Simulation summary

| Crystal | Space group | System | Method | Remark | Result | experiment |
|---|---|---|---|---|---|---|
| AlTaSi | Cmcm | - | GGA-PBEsol | - | shear modulus 106 GPa; Young's modulus 262 GPa | - |
| sylvanite (AuAgTe4) | - | - | rev-vdW-DF2 | - | lattice constant a 8.949 Å; lattice constant b 4.449 Å; lattice constant c 10.233 Å; cell angle β 124.33 degrees | b = 4.478 Å (X-ray structure refinement, on the paper's own axes) |
| Al2SiO5 | C2/c | - | r2SCAN meta-GGA | - | density 3.72 g/cm³; energy above competing phases 253 meV/atom; cohesive energy 6.21 eV/atom | Al2SiO5 (andalusite, Pnnm): density 3.15 g/cm³ (specific gravity of mineral) |
| MgCdSe2 | P3m1 | - | GGA-PBEsol | doubtful | static permittivity 8.8 | - |
| In3Ag2Y3 | P-62m | - | r2SCAN meta-GGA | - | electrons per atom (filled shells, In 5p) 2.3; band centre from the Fermi level (filled shells, In 5p) -2.23 eV | - |
| ordered ZrSe0.5S1.5 | Pmn2_1 | - | r²SCAN+rVV10 | - | electrons per atom (filled shells, Zr 4d) 2.6; electrons per atom (filled shells, Se 4p) 4.5; band centre from the valence band top (filled shells, Se 4p) -1.96 eV; electrons per atom (filled shells, S 3p) 4.6; band centre from the valence band top (filled shells, S 3p) -2.55 eV | - |
| interface of AlAs with AlGaAs (37.5% Al), pseudomorphic on GaAs(110) | - | - | HSE06 + spin-orbit coupling | - | electron barrier from the first layer into the second 0.206 eV; hole barrier from the first layer into the second -0.364 eV; calculated first layer's gap 1.969 eV; calculated second layer's gap 1.811 eV | - |
| Ag2Rh2Ba7 | P-1 | - | r2SCAN meta-GGA | - | electrons per atom (filled shells, Ba 5p) 6.0; band centre from the Fermi level (filled shells, Ba 5p) -14.15 eV; electrons per atom (filled shells, Rh 4d) 9.1; band centre from the Fermi level (filled shells, Rh 4d) -1.74 eV; electrons per atom (filled shells, Ag 4d) 9.9; band centre from the Fermi level (filled shells, Ag 4d) -4.68 eV | - |
| NbLaCa2O6 | Pc | W(Nb) center | HSE06 hybrid DFT | - | transition level above valence band (+1/0) 3.88 eV; transition level below conduction band (+1/0) 1.22 eV; transition level above valence band (0/-1) 4.39 eV; transition level below conduction band (0/-1) 0.71 eV | - |
| nitinol | P31m | - | r2SCAN meta-GGA | - | bulk modulus 163 GPa | TiNi (phase not stated): bulk modulus 140 GPa |
| CuAuTeSe3 | P21/m | - | HSE06 + spin-orbit coupling | - | undoped conductivity over relaxation time (300 K) 0.0012 ×10¹⁸ per Ω m s; undoped conductivity over relaxation time (600 K) 0.11 ×10¹⁸ per Ω m s; undoped conductivity over relaxation time (900 K) 0.65 ×10¹⁸ per Ω m s | - |
| Ru2PrGe2 | I4/mmm | - | r2SCAN meta-GGA | - | states at the Fermi level per eV per atom of its element (Pr 5d) 0.50; states at the Fermi level per eV per atom of its element (Ru 4d) 0.50; states at the Fermi level per eV per atom of its element (Ge 4s) 0.027; states at the Fermi level per eV per atom of its element (Ge 4p) 0.17 | - |